Simulation summary

compound	space group	measured	theory	remark	result
amorphous Si59N41 at 2.867 g/cm³	-	-	r²SCAN+rVV10	a learned potential made the glass	Young's modulus (Y) 199.078 GPa; average bond length 1.943 angstrom; formation energy per atom -0.620 eV atom⁻¹; hydrostatic pressure 1.111 GPa
cubic GaSb(110)/orthorhombic GeSe(001) heterojunction	-	-	r²SCAN+rVV10 with HSE06 band edges	-	Ev(film) - Ev(substrate) 0.16 eV; Ec(film) - Ec(substrate) -0.56 eV
Y2WO6	P212121	volume = 12.98 Å³/atom (diffraction)	r²SCAN	-	volume per atom 13 Å^3/atom
C14H26NiO6	P-1, No. 2	-	r²SCAN+rVV10	-	n(Ni 3d) per atom summed over filled states 8.2; DOS-weighted average of E − E_VBM over occupied Ni 3d states -1.53 eV; n(H 1s) per atom summed over filled states 0.6; DOS-weighted average of E − E_VBM over occupied H 1s states -5.86 eV; n(C 2p) per atom summed over filled states 2.8; DOS-weighted average of E − E_VBM over occupied C 2p states -5.68 eV